{"formula": "Ag3PS4", "sg": "Pmn21", "experimental value": "band gap 2.43 eV (powder, diffuse reflectance)", "xc": "PBE0", "calculated max. energy gap near E_F [eV]": 2.909, "calculated ε(lowest unoccupied) − ε(highest occupied) [eV]": 2.909}
{"formula": "rubidium lithium zinc sulfide RbLiZnS2", "sg": "I-4m2", "xc": "r2SCAN", "formation enthalpy [eV per atom]": -1.3}
{"formula": "CoSi3P3", "sg": "P21", "xc": "r2SCAN", "remark": "signs depend on the cell's orientation", "e14 component of the piezoelectric stress tensor [C m⁻²]": -0.04, "e16 component of the piezoelectric stress tensor [C m⁻²]": -0.02, "e21 component of the piezoelectric stress tensor [C m⁻²]": 0.05, "e22 component of the piezoelectric stress tensor [C m⁻²]": -0.04, "e23 component of the piezoelectric stress tensor [C m⁻²]": 0.05, "e25 component of the piezoelectric stress tensor [C m⁻²]": 0.02}
{"formula": "strontium gold silver germanide SrAu2AgGe", "sg": "Imm2", "case": "(010) slab, 9.0 Å thin film", "xc": "PBEsol", "calculated bandgap [eV]": 0.0}